Mg8Al8O7N8Se (space group P1) was studied in HSE06, where its volume equals 11.6 Å³/atom. Within r2SCAN+U, Ba2La2Cu2Fe2O11 (space group P4mm) is found to have a volume of 12.8 Å³/atom. the indium gallium antimonide InGa5Sb6 (space group R3) (+2% (0001) biaxial strain) was studied in rMS-RPBEl, where its volume equals 31.4 Å³/atom. Mn4ZnInC2 (space group P-6m2) was studied in r2SCAN, where its volume equals 12.2 Å³/atom. Ti2ZnN (space group P63/mmc) was studied in PBEsol, where its volume equals 12.8 Å³/atom. intermetallic Ni4AuIn (space group C2/m) (external pressure of 5 GPa) was studied in PBEsol, where its volume equals 12.6 Å³/atom. Within r2SCAN, intermetallic Mg6AlBi (space group Amm2) is found to have a volume of 22.6 Å³/atom. Within PBEsol, ZnCd4S2Te3 (space group R3m) is found to have a volume of 29.0 Å³/atom. Within r2SCAN+rVV10, ordered YTe0.2Se0.8 (space group C2/m) is found to have a volume of 24.6 Å³/atom. intermetallic CaPd7 (space group Fm-3m) was studied in r2SCAN, where its volume equals 15.8 Å³/atom. Within MS-B86bl, BaPd2 (space group P6/mmm) is found to have a volume of 26.2 Å³/atom. Within r2SCAN, Ca2Sc4As3O2 (space group I4/mmm) is found to have a volume of 18.8 Å³/atom. ZrPt2S2Se4 (space group Cm) was studied in PET-MAD-S 1.6+D3(BJ) (machine-learned potential), where its volume equals 21.6 Å³/atom. intermetallic Rh6Ga5Sn (space group Cmmm) was studied in r2SCAN, where its volume equals 14.1 Å³/atom. chalcopyrite AgGaTe2 was studied in HSE06, where its volume equals 30.8 Å³/atom. Experiment gives it a volume of 29.51 Å³/atom (diffraction). Within r2SCAN, intermetallic BaCuIn (space group Pnma) is found to have a volume of 26.9 Å³/atom. the manganese vanadium telluride Mn2VTe4 (space group C2/m) was studied in r2SCAN, where its volume equals 25.5 Å³/atom. the strontium barium telluride SrBa2Te3 (space group P-3m1) was studied in optB88-vdW, where its volume equals 41.4 Å³/atom. the barium zinc oxide BaZnO2 (space group P3121) was studied in r2SCAN, where its volume equals 16.8 Å³/atom. Measurements on it find a volume of 16.84 Å³/atom (diffraction). the cesium thallium ruthenium fluoride CsTlRuF6 (space group Imm2) was studied in r2SCAN, where its volume equals 21.2 Å³/atom. Within r2SCAN, Ra2PtThO6 (space group Fm-3m) is found to have a volume of 16.0 Å³/atom. Within optB88-vdW, delafossite ScCuO2 (space group R-3m) is found to have a volume of 13.0 Å³/atom. Experiment gives it a volume of 12.75 Å³/atom (diffraction). the tantalum molybdenum nitride Ta2MoN3 (space group R32) (uniaxial strain ε = -1% along [0001]) was studied in HISS, where its volume equals 10.3 Å³/atom. the zirconium gold carbide Zr6AuC4 (space group Cmcm) was studied in r2SCAN, where its volume equals 15.4 Å³/atom.